Calculated properties

MgZn4Te4S [I-4] by HSE06 (remark: without LO-TO splitting) => top zone-centre optical mode 275 cm⁻¹
Cu3AgCl4 [I-42m] by HSE06 (remark: without LO-TO splitting) => top zone-centre optical mode 225 cm⁻¹
W2Nb [Cmmm] by PET-OMat-S (machine-learned potential) (remark: without LO-TO splitting) => top zone-centre optical mode 252 cm⁻¹
MgHfIrAl [F-43m] by PBEsol (remark: without LO-TO splitting) => top zone-centre optical mode 340 cm⁻¹
Ag3AlGa2O6 [C2/m], +1% uniaxial strain along [001] by r²SCAN (remark: without LO-TO splitting) => top zone-centre optical mode 678 cm⁻¹
Hg3ZnSe2Te2 [Amm2], in the unit cell of Cd3ZnSe2Te2 by PBEsol (remark: without LO-TO splitting) => top zone-centre optical mode 176 cm⁻¹
α-ruthenium tetraphosphide [P21/c] by r²SCAN (remark: without LO-TO splitting) => top zone-centre optical mode 523 cm⁻¹
ε-Ag3Sn [Pmmn], -2% biaxial strain parallel to (001) by r²SCAN (remark: without LO-TO splitting) => top zone-centre optical mode 164 cm⁻¹
Ca2ZnWN4 [Pmn21] by r²SCAN (remark: without LO-TO splitting) => top zone-centre optical mode 915 cm⁻¹
BaScGeF [P4/nmm], (110)-plane biaxial strain: +2%, cell clamped out of plane by PBEsol (remark: without LO-TO splitting) => top zone-centre optical mode 248 cm⁻¹
As2Se5 (diarsenic pentaselenide) [Fdd2] by r²SCAN+rVV10 (remark: without LO-TO splitting) => top zone-centre optical mode 299 cm⁻¹
Sc2SbSe [R-3m] by HSE06 (remark: without LO-TO splitting) => top zone-centre optical mode 238 cm⁻¹
VNb2Mn3 [P4/mmm] by PET-OMat-S (machine-learned potential) (remark: without LO-TO splitting) => top zone-centre optical mode 328 cm⁻¹
MnInF3 [Pm-3m] by r²SCAN+U (remark: has imaginary modes; without LO-TO splitting) => top zone-centre optical mode 381 cm⁻¹
LiHg2BSe4 [I-4], +3% biaxial strain in the (001) plane by PBEsol (remark: without LO-TO splitting) => top zone-centre optical mode 553 cm⁻¹
zinc-blende BP [F-43m] by MS2 (remark: without LO-TO splitting) => top zone-centre optical mode 847 cm⁻¹; vs experiment: highest zone-centre phonon = 794 cm⁻¹ (zinc blende, 300 K, Raman scattering)
GdVO4 [I41/amd] by r²SCAN (remark: without LO-TO splitting) => top zone-centre optical mode 905 cm⁻¹; vs experiment: highest zone-centre phonon = 884 cm⁻¹ (Raman)
ordered GaP0.25As0.75 [P-4m2] by r²SCAN (remark: without LO-TO splitting) => top zone-centre optical mode 357 cm⁻¹
ZnInF3 [Pm-3m] by r²SCAN (remark: without LO-TO splitting) => top zone-centre optical mode 360 cm⁻¹
Na2Fe2OSe2 [I4/mmm] by PET-OMat-S (machine-learned potential) (remark: without LO-TO splitting) => top zone-centre optical mode 424 cm⁻¹
ZrSnO4 [Cmmm], at 4 GPa by PET-OMAD-S (machine-learned potential) (remark: without LO-TO splitting) => top zone-centre optical mode 759 cm⁻¹
BaAu [Pm-3m] by BEEF-vdW (remark: without LO-TO splitting) => top zone-centre optical mode 71 cm⁻¹
CuF3 (copper trifluoride) [C2/m], (001)-plane biaxial strain: -2.4%, cell clamped out of plane by rVV10 (remark: without LO-TO splitting) => top zone-centre optical mode 486 cm⁻¹
GaBiO4 [Cmmm] by r²SCAN (remark: without LO-TO splitting) => top zone-centre optical mode 704 cm⁻¹
Pb2Sn2HgSe5 [Cm] by r²SCAN (remark: without LO-TO splitting) => top zone-centre optical mode 217 cm⁻¹
Co7Ge [Pmm2] by MACE-MPA-0 (machine-learned potential) (remark: without LO-TO splitting) => top zone-centre optical mode 250 cm⁻¹
ScWN3 [P21/m] by r²SCAN (remark: without LO-TO splitting) => top zone-centre optical mode 974 cm⁻¹
CaRuO4 [I41/amd] by r²SCAN (remark: without LO-TO splitting) => top zone-centre optical mode 884 cm⁻¹
MgLa3Y2 [P4/mmm] by PBEsol (remark: without LO-TO splitting) => top zone-centre optical mode 198 cm⁻¹
NaCuAsO4 [I-4] by MACE-MPA-0 (machine-learned potential) (remark: without LO-TO splitting) => top zone-centre optical mode 736 cm⁻¹
NbMo3 [Fm-3m] by MACE-MPA-0 (machine-learned potential) (remark: without LO-TO splitting) => top zone-centre optical mode 233 cm⁻¹
Ba2AlSiP [P21/m] by PBEsol (remark: without LO-TO splitting) => top zone-centre optical mode 450 cm⁻¹